First-principles data

In the lab, unstrained ZnO (wurtzite, P63mc) shows an electron mass of 0.28 m_e (isotropic). HSEsol gives rock salt ZnO (uniaxial strain ε = -1% along [111]) a mean electron mass of 0.22 m_e. Experiment gives Ni2B (I4/mcm) a bulk modulus of 236.8 GPa (powder, high-pressure X-ray diffraction). r2SCAN meta-GGA gives Ni2B (space group C2/m, #12) a bulk modulus of 235 GPa. r2SCAN meta-GGA gives Na4SiO4 (space group P-1, #2) (300 K) a cubic forces at classical thermal displacements percent of harmonic of 17, a four phonon percent of heat carrying phonons scattering of 12 and a tunnelling percent of conductivity of 20. r²SCAN+rVV10 predicts that orthorhombic Sc2Te3(001) on a cubic RbGeI3(110) substrate has a work of separation of 0.29 J/m², a shortest distance across of 3.04 Å and an interface dipole of 0.69 eV. r²SCAN+rVV10 gives TaMnS4 (space group Pmn21, #31) a mean Bader basin volume (Mn) of 8.9 Å³, a mean Bader basin volume (Ta) of 12.1 Å³ and a mean Bader basin volume (S) of 23.5 Å³. r2SCAN meta-GGA gives chalcopyrite AlCuS2 (space group I-42d, #122) a distance to the next valence band of 0.09 eV. r2SCAN meta-GGA predicts that TlPt5As (space group P4/mmm, #123) has a states at the Fermi level of 0.17 per eV per atom. r²SCAN+rVV10 gives the (111) surface of ZrZn (space group Pm-3m) a surface energy of 2.17 J/m2. r2SCAN meta-GGA gives Co2Rh3Ir4 (space group C2/m) a volume of 13.5 Å³/atom. DFT (PBEsol) predicts that Cu6CrHf (space group P4/mmm, #123) (1/1 SL) (remark: doubtful) has a density of states within about 0.4 eV of the Fermi level of 0.706 states/eV per atom and a largest spin moment on one atom of 3.283 μB. r²SCAN+rVV10 gives La2CaN (space group R3m, #160) a plasma frequency of 1.44 eV, a rms Fermi velocity of 2.94 ×10⁵ m/s, a resistivity times mean free path of 73.0 ×10⁻¹⁶ Ω m², a lowest plasma frequency of 1.33 eV, a highest plasma frequency of 1.66 eV and a resistivity times mean free path along best axis of 59.1 ×10⁻¹⁶ Ω m². r²SCAN+rVV10 with HSE06 band edges gives a cubic CeO2(111)/monoclinic B4C(010) stack a valence offset (film less substrate) of -1.58 eV and a conduction offset (film less substrate) of -1.88 eV.